Simulation summary

compound  symmetry  method  result  experiment
KNaPrTaO5  P4/nmm  DFT-r2SCAN  shortest Ta–O distance 1.84 Å; shortest Na–O distance 2.26 Å; shortest Pr–O distance 2.50 Å; shortest K–O distance 2.90 Å  -
Mo3Mn3C  Fd-3m  DFT-r2SCAN  magnetisation μ_0M 0.37 T; spin polarization P at the Fermi energy 14 %  -
SrCa2Pd6Pt3  R-3m  DFT-r2SCAN  average QTAIM charge of Sr 1.43 e; average QTAIM charge of Ca 1.40 e; average QTAIM charge of Pd -0.39 e; average QTAIM charge of Pt -0.63 e  -
chromium diboride (CrB2)  P63/mmc  DFT-r2SCAN  shear modulus of elasticity 235 GPa; E 549 GPa  CrB2 (P6/mmm): shear modulus 175 GPa (single crystal, 300 K, rectangular parallelepiped resonance), Young's modulus 540 GPa